Experimentally, CoGeMn (P63/mmc) has an ordered moment of 2.4 μB (hexagonal Ni2In-type, for Mn, NMR). We ran DFT (PBEsol) on CoGeMn (#194) and found that its electronic density of states near the Fermi level (within about 0.2 eV) is 0.795 states/eV per atom, its spin polarization near E_F is -11.33 %, its largest atomic spin magnetic moment is 2.494 μ_B, its MCA energy density (+ easy axis, − easy plane) is -0.314 MJ/m³ and its orbital part of the moment on the most strongly magnetic element is 0.014 μ_B.
We ran r2SCAN+rVV10 on K2SeTe2Tl2 (#12) and found that its Te-site V_zz is -15.8 ×10²¹ V/m², its Se-site V_zz is 50.0 ×10²¹ V/m² and its Se quadrupolar asymmetry parameter η_Q is 0.00.